- Mg3Al9FeSi5 (P-62m, 18 atoms per cell, diffraction): unit cell volume (measured) 302.4 Å³, or 16.80 Å³ per atom
- Ho2CdS4 (Fd-3m, 56 atoms per cell, X-ray powder diffraction): unit cell volume (measured) 1389 Å³, or 24.81 Å³ per atom
- Ca3Al2N4 (C2/c, Z = 4, 293 K, diffraction): unit cell volume (measured) 483 Å³, or 13.42 Å³ per atom
- AlSe4Cl4 (Pca21, 72 atoms per cell, diffraction): unit cell volume (measured) 2105 Å³, or 29.23 Å³ per atom